Computed values

| crystal | space group | system | functional | volume [Å³/atom] | measured |
|---|---|---|---|---|---|
| orthorhombic V₂NaF₇ | No. 74 | - | r2SCAN+U+rVV10 | 14.2 | - |
| tetragonal IrLaSi₃ | No. 107 | - | r2SCAN meta-GGA | 18.1 | volume 18.04 Å³/atom (diffraction) |
| rhombohedral CsP₂ | No. 166 | - | r2SCAN meta-GGA | 34.0 | - |
| rock-salt YS | No. 225 | - | r2SCAN meta-GGA | 21.1 | volume 20.65 Å³/atom (diffraction) |
| rhombohedral Y₂SI | No. 166 | - | r2SCAN meta-GGA | 26.0 | - |
| monoclinic Mg₃Tl₂Te₄ | No. 6 | - | r2SCAN+rVV10 | 34.2 | - |
| Nb2CSn MAX phase | P63/mmc | - | r2SCAN meta-GGA | 15.9 | - |
| orthorhombic HgNa | No. 51 | - | DFT (PBEsol) | 24.0 | HgNa (Cmcm): volume 25.26 Å³/atom (diffraction) |
| tetragonal CsO₂ | No. 139 | +1% isotropic strain within the (110) plane | DFT (PBEsol) | 22.6 | unstrained CsO2 (I4/mmm): volume 24.55 Å³/atom (diffraction) |
| monoclinic TaO₄Cl | No. 6 | - | r2SCAN+rVV10 | 14.4 | - |
| alpha-GeSe | - | - | r2SCAN+rVV10 | 23.4 | volume 22.91 Å³/atom (diffraction) |
| B1 ZnO | - | +0.5% isotropic strain within the (001) plane | DFT-LDA | 9.4 | unstrained ZnO (P63mc): volume 11.90 Å³/atom (293 K, diffraction) |
| SnTaO2F3 | P-1 | - | r2SCAN+rVV10 | 16.3 | - |
| Li2BeSi | R-3m | - | r2SCAN meta-GGA | 14.2 | - |
| zinc-blende InP | F-43m | -1% biaxial strain in the (110) plane | Vashishta (force field) | 25.0 | unstrained InP (F-43m): volume 25.03 Å³/atom (diffraction) |
| rhombohedral SnYAs₂ | No. 166 | - | r2SCAN+rVV10 | 24.4 | - |
| orthorhombic WSrK₂O₅ | No. 44 | - | DFT (PBEsol) | 17.0 | - |
| monoclinic Al₃Ca₄LiN₆ | No. 5 | - | r2SCAN meta-GGA | 12.9 | - |
| tetragonal Rh₈MgY₂Li | No. 115 | - | r2SCAN meta-GGA | 16.6 | - |
| tetragonal ThZn₂Ge₄O₁₂ | No. 125 | - | HSE06 hybrid DFT | 12.4 | - |
| MnVO3 | Cmcm | - | r2SCAN+U | 14.8 | - |
| Ir3Si2 | P-3m1 | - | r2SCAN meta-GGA | 14.1 | - |
| beta′-Mg₇Y | - | - | DFT (PBE) | 24.1 | - |
| BaSeF | C2/m | - | r2SCAN+rVV10 | 24.4 | - |